Ru4CuAl5 (P4/mmm, tetragonal), +1.5% [100] uniaxial strain / DFT (r2SCAN) / density of states N(E) averaged over approximately EF ± 0.2 eV: 0.570 states/eV per atom / strain energy Es: 1.828 meV per atom / uniaxial tensile stress (negative in compression): 3.019 GPa
Ag(111) on MgF2(100) (rutile structure) / r²SCAN+rVV10 (remark: this method failed a lab check: a work of adhesion's change between two substrates) / interfacial cleavage energy: 0.330 J m⁻² / adhesion work (no more than twice the surface energy of the metal): 0.335 J m⁻² / wetting angle: 137 °
TiMnRhSi (F-43m, cubic) / DFT (PBEsol) / enthalpy of formation: -0.81 eV atom⁻¹
PtS6Br2 (P-1, triclinic) / r²SCAN+rVV10 / formation energy relative to the convex hull: 51 meV per atom / crystal binding energy relative to isolated atoms: 3.18 eV atom⁻¹ / volumetric mass density: 4.21 g/cm^3 / formation enthalpy with spin-orbit coupling: -0.110 eV atom⁻¹
MgCN2(01-12)/trigonal SiO2(10-10) / r²SCAN+rVV10 with HSE06 band edges / ΔEv (MgCN2 relative to SiO2): 1.85 eV / ΔEc (MgCN2 relative to SiO2): -0.990 eV
Ba3ThSe5S2 (Imm2, orthorhombic), substitutional F impurity at the S site (F(S)) / hybrid DFT (HSE06) / charge-state transition level (+/-) referenced to the VBM: 0.92 eV / charge-state transition level (+/-) under the CBM: 1.57 eV
Ta4ZrNbC2N4 (Cm, monoclinic) / DFT (r2SCAN) / average volume per atom: 12.0 Å3/atom
Ba2NF (I4_1/amd, tetragonal) / DFT (r2SCAN) / ab-plane hole mass: 0.55 m_e / mh* along c: 3.7 m_e
Ti3Pt2PdZn2Al (Amm2), Mn substituting for Ti (site 1 of 2), 11.1% Mn / DFT (r2SCAN) / spin polarisation near the Fermi level: 0.18 % / total spin magnetic moment of the cell: 0.512 μ_B / largest atomic spin magnetic moment: 4.053 μ_B
UCoAs2 (P4/nmm) / DFT (r2SCAN) / U magnetic moment: 2.00 μ_B / Co magnetic moment: -1.52 μ_B
MnRuAs2 (Pmn21) / DFT (r2SCAN) / D(EF): 0.46 per eV per atom
AgF (P63/mmc), +2.4% biaxial strain in the (0001) plane / MS-B86bl / average volume per atom: 15.3 Å3/atom; vs lab value: unstrained AgF (Fm-3m): volume 14.89 Å³/atom (diffraction)
Ca2Mn2O7 (P-1, triclinic) / r²SCAN+U shifted to the HSE06 gap / zero-frequency electronic refractive index: 2.11 / electronic dielectric constant: 4.45 / real refractive index (589 nm): 2.20 / long-wavelength refractive-index anisotropy: 0.055 / birefringence (λ = 589 nm): 0.068 / Abbe number Vd: 15
Y3InS (Cmcm, orthorhombic) / r²SCAN+rVV10 / average volume per atom: 26.2 Å3/atom
Al2CS (I-42d, tetragonal), C self-interstitial (C(i)) / r²SCAN with HSE06 band edges (remark: further charges may be stable) / zero-phonon transition energy for hole capture by the q = +1 defect: 1.34 eV / Franck–Condon shift for hole capture at charge +1: 0.57 eV / mean phonon energy ħω for hole capture at q = +1: 118 meV / lower limit on the Huang–Rhys factor for hole capture by a center of charge +1: 4.8 / classical NMP hole-capture barrier (initial charge state +1): 0.26 eV / peak emission energy Eem for hole capture at charge +1 (if radiative): 0.77 eV
Cu3InO3 (P-1, triclinic) / r²SCAN+rVV10 / volumetric mass density: 6.88 g/cm^3 / signed distance to the hull of all other phases (positive above): 99 meV per atom / crystal binding energy relative to isolated atoms: 4.30 eV atom⁻¹
HoRhSn (P-62m, hexagonal) / DFT (r2SCAN) / K0: 119 GPa
K6O(AsO4)Cl (F-43m, cubic) / hybrid DFT (HSE06) / calculated minimum direct band gap: 3.07 eV / calculated electronic band gap Eg with SOC included: 3.03 eV
BiMg2FeO6 (R3, rhombohedral) / r²SCAN+U / Vzz at the Bi nucleus: 7.59 ×10²¹ V/m² / (Vxx − Vyy)/Vzz at the Bi site: 0.01 / Bi quadrupolar coupling constant CQ (absolute value): 77.4 MHz / highest pure quadrupole resonance frequency of bismuth: 12.9 MHz / Vzz at the Fe nucleus: 2.08 ×10²¹ V/m² / (Vxx − Vyy)/Vzz at the Fe site: 0.04
TiSi3C4 (Pmm2, orthorhombic), under biaxial strain of -0.5% in the (001) plane / r²SCAN+D3(BJ)-ATM / wavenumber of the lowest-lying optical phonon at the Brillouin zone centre (negative if imaginary): 200.2 1/cm / direction-averaged optical dielectric constant: 9.142 / long-wavelength index of refraction (isotropic average): 3.024
GdMoO4(100) surface (I4_1/amd, tetragonal), O termination above GdMoO2 / r²SCAN+U / average surface stress (fxx + fyy)/2 (positive in tension): 2.1 N/m
Cu3VSe4(110) deposited on Ca2SnO4(010) / r²SCAN+rVV10 / minimum interfacial distance: 1.85 Å
Nb3N2 (R-3c, rhombohedral) / DFT (PBEsol) / wavenumber of the lowest-lying optical phonon at the Brillouin zone centre (negative if imaginary): 170.8 1/cm / ab-plane electron-phonon resistivity at 300 K: 42.13 μΩ·cm / 300 K lattice-scattering resistivity along c: 37.69 μΩ·cm / λe-ph: 0.634 / average distance an electron travels between collisions at 300 K: 3.264 nm
MoAu8 (I4/mmm, tetragonal) / DFT (PBEsol) / average volume per atom: 16.9 Å3/atom